{"compound": "La2MgPd3Sn4", "space_group": "P-4m2", "method": "r2SCAN", "unscreened plasma energy of free electrons [eV]": 4.34, "least unscreened plasma energy over polarisations [eV]": 3.26, "lowest plasmon [eV]": 12.66, "plasmonic quality −ε1/ε2 at 633 nm": 0.09, "sunlight absorbed by an opaque piece [%]": 45, "daylight through a 10 nm film [%]": 33}
{"compound": "ordered Cd0.125Hg0.375Mg0.5S0.25Se0.75", "space_group": "Cm", "system": "uniaxial [010] strain of +2%, laterally clamped", "method": "GW (G₀W₀@r2SCAN)", "calculated band gap [eV]": 1.0}
{"compound": "Au3Cu", "space_group": "Pm-3m", "method": "PET-OMAD-S (machine-learned potential)", "lowest optical phonon at the zone centre (negative if imaginary) [cm⁻¹]": 85.45}
{"compound": "MgBeSe2", "space_group": "I-42d", "system": "temperature: 300, mass of: Se, mass: 16.7", "method": "Boltzmann equation in r2SCAN+rVV10, with Se's mass set to 16.7", "share of the lattice thermal conductivity that is tunnelling between modes at 300 K by the Boltzmann equation in r2SCAN, with one element's mass changed [%]": 1.20, "share of the heat-carrying phonons' scattering that is by four-phonon collisions at 300 K by the Boltzmann equation in r2SCAN, with one element's mass changed [%]": 6.3, "free path beyond which half of the heat is carried at 300 K by the Boltzmann equation in r2SCAN, with one element's mass changed [nm]": 112.1, "lattice thermal conductivity along a at 300 K by the Boltzmann equation in r2SCAN, with one element's mass changed [W/(m K)]": 21.23, "lattice thermal conductivity along b at 300 K by the Boltzmann equation in r2SCAN, with one element's mass changed [W/(m K)]": 21.23, "lattice thermal conductivity along c at 300 K by the Boltzmann equation in r2SCAN, with one element's mass changed [W/(m K)]": 18.46}
{"compound": "FeCoPd3", "space_group": "P2_1/m", "method": "r2SCAN + SOC", "orbital moments (spins along b, Co) [μB]": 0.080}
{"compound": "K2(OH)Br", "space_group": "P2_1/m", "system": "missing bromine atom, in the growth regime where the defect forms most readily", "method": "r2SCAN with HSE06 band edges", "formation energy with Fermi level in mid gap [eV]": -1.01}
{"compound": "Ba4ZrN4", "space_group": "P-1", "system": "evaluated at temperature T = 300 K", "method": "r2SCAN", "frequency below which heat is carried (50%) [cm-1]": 33, "frequency below which heat is carried (90%) [cm-1]": 319}
{"compound": "AgMgGe2O6", "space_group": "C2/c", "method": "HSE06", "sizes of the largest moments within atomic spheres (Ag) [μB]": 0.53, "sizes of the largest moments within atomic spheres (O) [μB]": 0.14}
{"compound": "Mg2Pt5ZnSi2", "space_group": "P4/mbm", "method": "r2SCAN", "volume [Å³ per atom]": 15}
{"compound": "2H-cesium nickel fluoride", "system": "ferromagnetic order", "expt.": "CsNiF3 (P63/mmc): ordered moment 2.26 μB (for Ni, neutron diffraction)", "method": "WC", "largest spin moment on one atom [μB]": 1.663}
{"compound": "CsTlBa2V2O8", "space_group": "P2_1", "method": "r2SCAN", "calculated band gap [eV]": 4.0}
{"compound": "MoAgNi2", "space_group": "Pmm2", "method": "PBEsol", "lowest optical phonon at the zone centre (negative if imaginary) [cm⁻¹]": 83.53, "electron-phonon coupling constant λ": 0.744, "electrons' mean free path at 300 K [nm]": 2.432}